Compound; Space group; Case; measured; Method; γ [mJ/(mol K²)]
VCu2Al; Fm-3m; -; -; PBEsol+DMFT; 34.616
Ti4MoSi3; Cmmm; pressurized to 2 GPa; -; PBEsol+DMFT; 21.376
YNb2O6; C2/m; -; -; PBEsol+DMFT; 14.805
Mn3P; I-4; uniaxial [001] strain of +0.8%; unstrained Mn3P (I-4): Sommerfeld coefficient 104 mJ/(mol K²); PBEsol+DMFT; 26.840
Sc2Co3Ga; R-3m; uniaxial [1-100] strain of -1%; -; PBEsol+DMFT; 19.980
WMoGe4; P4/mmm; -; -; PBEsol+DMFT; 3.504
NbGa; Cmcm; -0.5% biaxial strain in the (010) plane; -; PBEsol+DMFT; 1.264
MgPt2Ni; Cmmm; under +4.5% shear between [010] and [100]; -; PBEsol+DMFT; 16.164
FeGa6Ge2; P-62m; -; -; PBEsol+DMFT; 8.811
Nb2GaC MAX phase; P63/mmc; +1.6% biaxial strain in the (10-10) plane; -; PBEsol+DMFT; 4.656
TiCoNi2; P4/mmm; +2% biaxial strain in the (001) plane, other dimensions held; -; PBEsol+DMFT; 21.376
Zr2CoSi2; Immm; -; -; PBEsol+DMFT; 8.060